DFT results

gamma′-TaCo3, +1.5% uniaxial strain along [111]
functional: LAK
computed band gap: 0.00 eV

Cs2YMg3F12 (R-3m)
functional: HSE06 hybrid DFT
computed band gap: 0.00 eV

AlVO4 (P-1)
functional: HSE06 hybrid DFT
computed band gap: 4.74 eV

Mo, -0.5% uniaxial strain along [110]
functional: LDA (VWN)
computed band gap: 0.00 eV
experiment: unstrained Mo (Im-3m): band gap 0 eV (a metal, no gap)

(010) NbVMo2B4 surface (Amm2), 7.9 Å film
functional: HISS
computed band gap: 0.00 eV

PdAuSn2 (P-3m1), at 2 GPa
functional: HSE06 hybrid DFT
computed band gap: 0.00 eV

V4SbS8 (F-43m)
functional: HSE06 hybrid DFT
computed band gap: 0.00 eV

Mg2MnSe3 (Imm2)
functional: HSE06 hybrid DFT
computed band gap: 2.76 eV

Ag5Al2 (I4/mmm), (110) surface, 6.5 Å film
functional: HSE06 hybrid DFT
computed band gap: 0.00 eV

Cu2SiTe3 (P42/mnm)
functional: HSE06 hybrid DFT
computed band gap: 1.13 eV

Cu2HgGeTe3S (Cm)
functional: HSE06 hybrid DFT
computed band gap: 0.37 eV

NaSm2CuS4 (Cmcm)
functional: HSE06 hybrid DFT
remark: 4f levels left out
computed band gap: 1.80 eV

Mg3ZnAl12 (P4/mmm)
functional: r2SCAN meta-GGA
computed band gap: 0.00 eV

IrCu11 (P-62m), +3% biaxial strain in the (11-20) plane
functional: r2SCAN meta-GGA
computed band gap: 0.00 eV

(110) Pt3Ag5 surface (P4/mmm), 4.0 Å film
functional: DFT (PBEsol)
computed band gap: 0.00 eV

AgSnGaF6 (P312), at 5 GPa
functional: DD-r²SCANH
computed band gap: 5.33 eV

Rb2Pm2HfSe6 (C2/m)
functional: HSE06 hybrid DFT
remark: 4f levels left out
computed band gap: 2.38 eV

C6H4BrNO (P21/c)
functional: SCAN0
computed band gap: 5.14 eV

Rb2BeTe2 (Ibam)
functional: HSE06 hybrid DFT
computed band gap: 3.27 eV

Mn2ScO5 (Pbam)
functional: HSE06 hybrid DFT
computed band gap: 3.05 eV

Nb2PtAg3 (Pmm2)
functional: WC
computed band gap: 0.00 eV

ZrInGa2 (I-4m2)
functional: HSE06 hybrid DFT
computed band gap: 0.00 eV

TaSe2 (Fmm2)
functional: MS1
computed band gap: 0.00 eV
experiment: TaSe2 (P63/mmc): band gap 0 eV (a metal, no gap)

Nb2Ru3Pt3 (Pmmm)
functional: r2SCAN meta-GGA
computed band gap: 0.00 eV

Ge3TeSe2 (P21/m)
functional: HSE06 hybrid DFT
computed band gap: 0.47 eV

SrLaAgSe2S (Cmcm)
functional: HSE06 hybrid DFT
computed band gap: 2.31 eV

Nb5Pd4Au (P4/mmm)
functional: r2SCAN meta-GGA
computed band gap: 0.00 eV

Bi2SSe2 (R3m), 2D form, 2 layers
functional: HSE06+D3
computed band gap: 1.18 eV

In2GaTe3 (C2/m)
functional: SCAN
computed band gap: 0.00 eV

ZnIn4P4S (R3m)
functional: GW (G0W0 from r²SCAN)
computed band gap: 1.45 eV

Er2P3N7 (P-421m)
functional: r2SCAN meta-GGA
remark: 4f levels left out
computed band gap: 3.81 eV

Fr2RhF5 (P4/mmm), -2% biaxial strain in the (001) plane
functional: HSE06 hybrid DFT
computed band gap: 2.41 eV